Calculated properties

crystal  symmetry  system  theory  calculated band gap [eV]  experimental value
Mo2YLiO8  P-1, #2  -  DFT-HSE06  4.7  -
ordered NbAs0.5P0.5  R3m, #160  on the lattice of Hf2AsP  DFT-HSE06  0.0  -
AgYSrSe3  C2/m, #12  -  r2SCAN+rVV10  1.0  -
CuPS2  R3m  -  DFT-PBEsol  0.0  -
Ag3IrSc4  P4/mmm, #123  -  DFT-HSE06  0.0  -
NpTl2I2Cl4  I4/mmm, #139  -  r2SCAN+U  2.0  -
CrCuK2S4  Fddd, #70  -  DFT-HSE06  1.0  -
CrPoI  C2/m, #12  -  DFT-HSE06  0.9  -
Zn2Hf2C  R-3m, #166  -  DFT-r2SCAN  0.0  -
orthorhombic inverse perovskite Ca3SiO  Pnma, #62  -  DFT-HSE06  0.6  band gap = 0.87 eV (powder, diffuse reflectance)
AlZnIr2  P4/mmm, #123  -  HSE03  0.0  -
ZrInSr2S5  Cmc2_1, #36  -  DFT-HSE06  0.6  -
Pd  Cmcm, #63  no spin  DFT-r2SCAN  0.0  Pd (Fm-3m): band gap = 0 eV (a metal, no gap)
CoAl2  P-62m  -  DFT-HSE06  0.0  -
LaAl2CmO6  Imm2, #44  -  DFT-HSE06  4.8  -
ordered Ga0.25Al0.75N  Pm, #6  -  an optimally tuned hybrid with spin-orbit coupling  5.6  Ga0.25Al0.75N (alloy, wurtzite, P63mc): band gap = 5.25 eV (film, 300 K, deep-UV photoluminescence)
AlSc5N6  Pmmm, #47  -  DFT-HSE06  1.2  -
ordered Sn0.5Ge0.5S0.25Se0.75  I4/mmm, #139  at 3 GPa  DFT-HSE06  0.0  -
ZnCd2Te3  Cc, #9  -  DFT-HSE06  1.8  -
BaLaBS4  P21/m  -  DFT-HSE06  3.1  -
permingeatite (Cu3SbSe4)  -  on the r2SCAN structure  TASK  0.0  band gap = 0.3 eV (stannite type, 298 K)
Co6Hf2B  P4/mmm, #123  -  DFT-r2SCAN  0.0  -
AcLaO2Se  I4mm, #107  -  DFT-r2SCAN  3.0  -
C16H20MnN10O4S2  P-1  -  DFT-HSE06  3.3  -